Simulation summary

Task: estimate the r2SCAN result for intermetallic Ba2Pd [R-3m].
Answer: phonon-limited resistivity at 300 K 26.6 μΩ cm

Task: estimate the PBEsol result for Mo2AsN [P-6m2].
Answer: phonon-limited resistivity at 300 K 28.1 μΩ cm

Q: What does r2SCAN give for Al (at 6 GPa)?
A: The phonon-limited resistivity at 300 K is 1.7 μΩ cm.
In the lab, Al (Fm-3m) at ambient pressure shows a resistivity of 2.8 μΩ cm (293 K).

Q: What does r2SCAN give for IrSn2 [Fm-3m]?
A: The phonon-limited resistivity at 300 K is 15.2 μΩ cm.

Q: What does r2SCAN give for intermetallic Re3Ni [P6_3/mmc]?
A: The phonon-limited resistivity at 300 K is 9.2 μΩ cm.

Task: estimate the PBEsol result for intermetallic RuRhAl2 [P4/mmm] (m/n superlattice, m = 2, n = 2).
Answer: phonon-limited resistivity at 300 K 8.8 μΩ cm

Task: estimate the PBEsol result for Mo [Im-3m] (+4.5% shear strain between [110] and [001]).
Answer: phonon-limited resistivity at 300 K 5.3 μΩ cm
As measured, unstrained Mo (Im-3m) has a resistivity of 5.17 μΩ cm (273 K).

Q: What does PBEsol give for B2 CoAl [Pm-3m] (uniaxial strain ε = -2% along [001])?
A: The phonon-limited resistivity at 300 K is 3.9 μΩ cm.
As measured, unstrained CoAl (Pm-3m) has a resistivity of 14 μΩ cm (295 K).

Q: What does PBEsol give for ordered PtGe0.5Si0.5 [P4mm]?
A: The phonon-limited resistivity at 300 K is 12.4 μΩ cm.

Task: estimate the PBEsol result for intermetallic CaSn [Cmcm].
Answer: phonon-limited resistivity at 300 K 41.0 μΩ cm

Q: What does PBEsol give for NiAs-type ScTe [P6_3/mmc] (uniaxial strain ε = -1.2% along [0001])?
A: The phonon-limited resistivity at 300 K is 47.3 μΩ cm.

Q: What does PBEsol give for the niobium carbide NbC [P6_3/mmc] (with the lattice vectors of NbN)?
A: The phonon-limited resistivity at 300 K is 33.4 μΩ cm.
Experimentally, unstrained NbC (Fm-3m) has a resistivity of 19 μΩ cm.

Q: What does r2SCAN give for intermetallic V7Pt [Im-3m]?
A: The phonon-limited resistivity at 300 K is 23.0 μΩ cm.

Task: estimate the PBEsol result for hexagonal TaB2 (remark: doubtful).
Answer: phonon-limited resistivity at 300 K 9.5 μΩ cm
Experimentally, it has a resistivity of 37.4 μΩ cm (hexagonal).

Q: What does PBEsol give for hexagonal MoP?
A: The phonon-limited resistivity at 300 K is 10.2 μΩ cm.

Q: What does PBEsol give for rock-salt ScP (at 4 GPa)?
A: The phonon-limited resistivity at 300 K is 10.6 μΩ cm.

Q: What does PBEsol give for WC-type NbN (under biaxial strain of +1% in the (11-20) plane) (remark: doubtful)?
A: The phonon-limited resistivity at 300 K is 33.0 μΩ cm.
When unstrained NbN (phase not stated) is measured, the resistivity is 58 μΩ cm.

Q: What does r2SCAN give for TiGePo [P4/nmm]?
A: The phonon-limited resistivity at 300 K is 20.1 μΩ cm.

Task: estimate the PBEsol result for Ti2CGa [P6_3/mmc] (with the lattice vectors of Ti2CSn).
Answer: phonon-limited resistivity at 300 K 16.4 μΩ cm

Task: estimate the PBEsol result for the zirconium ruthenium silicide ZrRu2Si2 [I4/mmm].
Answer: phonon-limited resistivity at 300 K 22.2 μΩ cm

Q: What does PBEsol give for the palladium copper tin antimonide PdCuSnSb [P3m1]?
A: The phonon-limited resistivity at 300 K is 10.7 μΩ cm.

Q: What does PBEsol give for hcp Hf [P6_3/mmc] (sheared by +3% between the [0001] and [11-20] axes)?
A: The phonon-limited resistivity at 300 K is 31.9 μΩ cm.
When unstrained Hf (P63/mmc) is measured, the resistivity is 33.7 μΩ cm (298 K).

Q: What does r2SCAN give for ordered Hf0.5Zr0.5N [P4/mmm]?
A: The phonon-limited resistivity at 300 K is 15.1 μΩ cm.

Task: estimate the r2SCAN result for the strontium rhodium hydride Sr2RhH4 [I4/mmm].
Answer: phonon-limited resistivity at 300 K 21.2 μΩ cm